Simulation summary

Within GW (G0W0@r2SCAN), NaScSi2O6 (C2/c) is found to have a calculated lowest direct bandgap of 8.70 eV, a quasiparticle residue at the top of the valence band of 0.79 and a QP weight at the CBM of 0.85. potassium tungsten oxide (K4WO5) (P-1, no. 2) was studied in hybrid DFT (HSE06), where its calculated lowest direct bandgap equals 4.96 eV, its calculated band gap with SOC equals 4.94 eV and its calculated minimum direct band gap with spin-orbit coupling equals 4.96 eV. Na3Rh2PuS6 (C2/m) was studied in hybrid DFT (HSE06), where its calculated lowest direct bandgap equals 1.76 eV. C9H6N12S4Zn4 (R3m, no. 160) was studied in hybrid DFT (HSE06), where its calculated lowest direct bandgap equals 4.87 eV and its calculated band gap with SOC equals 4.86 eV. Within hybrid DFT (HSE06), spinel AgIn5S8 is found to have a calculated lowest direct bandgap of 1.01 eV. Within hybrid DFT (HSE06), calcium copper oxide (Ca3Cu2O5) (Immm, no. 71) is found to have a calculated lowest direct bandgap of 3.49 eV. Ca8PoS7 (R-3m, no. 166) was studied in hybrid DFT (HSE06), where its calculated lowest direct bandgap equals 2.16 eV and its calculated band gap with SOC equals 0.32 eV. Rb2CaGeI6 (Fm-3m, no. 225) was studied in r2SCAN+rVV10, where its calculated lowest direct bandgap equals 2.97 eV and its calculated band gap with SOC equals 2.78 eV. Within hybrid DFT (HSE06), intermetallic MoCoGa (F-43m, no. 216) is found to have a calculated lowest direct bandgap of 0.30 eV. alpha-Mg3Bi2 (P-3m1) was studied in GW (G0W0@HSE06), where its calculated lowest direct bandgap equals 0.56 eV, its quasiparticle residue at the top of the valence band equals 0.76 and its QP weight at the CBM equals 0.76. Within hybrid DFT (HSE06), calcium iridium oxide (CaIr2O6) (Pnma, no. 62) is found to have a calculated lowest direct bandgap of 0.91 eV. SrGeS2 (C2/m, no. 12) was studied in hybrid DFT (HSE06), where its calculated lowest direct bandgap equals 0.93 eV and its calculated band gap with SOC equals 0.88 eV. Ca2BiO2(AsO4) (Cmc21, no. 36) was studied in r2SCANh, where its calculated lowest direct bandgap equals 4.56 eV, its calculated band gap with SOC equals 4.15 eV, its density ρ equals 5.22 g cm⁻³ and its energy relative to competing phases equals -26 meV per atom. Within hybrid DFT (HSE06), rubidium sodium neptunium sulfide (Rb2NaNp3S8) (Pc, no. 7) is found to have a calculated lowest direct bandgap of 1.60 eV. Gd3TaO7 (Cmcm) was studied in hybrid DFT (HSE06), where its calculated lowest direct bandgap equals 4.90 eV and its calculated band gap with SOC equals 4.80 eV. Within hybrid DFT (HSE06), C14H14N2O6Sn (C2/c, no. 15) is found to have a calculated lowest direct bandgap of 4.24 eV, a calculated band gap with SOC of 4.21 eV and a calculated minimum direct band gap with spin-orbit coupling of 4.24 eV. Within r2SCAN+rVV10, C26H24CoF2N8O10 (P-1, no. 2) is found to have a calculated lowest direct bandgap of 1.76 eV. Na2FeGeCl6 (P1) was studied in hybrid DFT (HSE06), where its calculated lowest direct bandgap equals 3.68 eV. Within DFT (r2SCAN), sodium uranium nitride (Na2UN3) (C2/m, no. 12) is found to have a calculated lowest direct bandgap of 0.47 eV and a calculated band gap with SOC of 0.25 eV. C28H28CoN2O6 (P-1, no. 2) was studied in hybrid DFT (HSE06), where its calculated lowest direct bandgap equals 2.90 eV. Within hybrid DFT (HSE06), potassium cadmium chromium chloride (K3CdCr2Cl9) (P-3m1, no. 164) is found to have a calculated lowest direct bandgap of 1.43 eV. Within hybrid DFT (HSE06), rubidium copper palladium sulfide (Rb2CuPd2S4) (Fmmm, no. 69) is found to have a calculated lowest direct bandgap of 1.47 eV. Ti3O5(OH)2 (C2/m) (on the r2SCAN+rVV10 structure) was studied in HSE06 with spin-orbit coupling, where its calculated lowest direct bandgap equals 4.83 eV. When Ti3O5(OH)2 (layered trititanate, C2/m) is measured, the band gap is 3.65 eV (nanostructure, UV-vis diffuse reflectance). Within hybrid DFT (HSE06), ordered Sr0.5Ca0.5SnTe2 (P2/m, no. 10) is found to have a calculated lowest direct bandgap of 1.55 eV, a calculated band gap with SOC of 1.36 eV and a calculated minimum direct band gap with spin-orbit coupling of 1.36 eV. Within hybrid DFT (HSE06), C15H13KN2OS2 (P-1, no. 2) is found to have a calculated lowest direct bandgap of 3.04 eV and a calculated band gap with SOC of 3.01 eV. Within hybrid DFT (HSE06), C14H10O2 (P-1, no. 2) is found to have a calculated lowest direct bandgap of 3.33 eV and a calculated band gap with SOC of 3.33 eV. intermetallic Nb2Ru3Sn2 (R3m, no. 160) was studied in hybrid DFT (HSE06), where its calculated lowest direct bandgap equals 1.44 eV, its calculated band gap with SOC equals 0.70 eV and its calculated minimum direct band gap with spin-orbit coupling equals 1.38 eV. ZrSiO4 (F-43m, no. 216) was studied in hybrid DFT (HSE06), where its calculated lowest direct bandgap equals 6.38 eV. zinc-blende ZnS was studied in hybrid DFT (HSE06), where its calculated lowest direct bandgap equals 3.43 eV. Measurements on it find a band gap of 3.68 eV (zinc blende, direct, bulk). BPS4 (I222, no. 23) was studied in hybrid DFT (HSE06), where its calculated lowest direct bandgap equals 3.27 eV. When BPS4 (alloy, Ibam) is measured, the band gap is 3.3 eV (UV-vis-NIR spectroscopy). potassium promethium actinium sulfide (K3PmAc2S6) (C2/m, no. 12) was studied in hybrid DFT (HSE06) (remark: 4f levels left out), where its calculated lowest direct bandgap equals 3.61 eV, its calculated band gap with SOC equals 3.46 eV and its calculated minimum direct band gap with spin-orbit coupling equals 3.57 eV. C8H7BrO2Ru (P-1) was studied in r2SCAN+rVV10, where its calculated lowest direct bandgap equals 2.77 eV.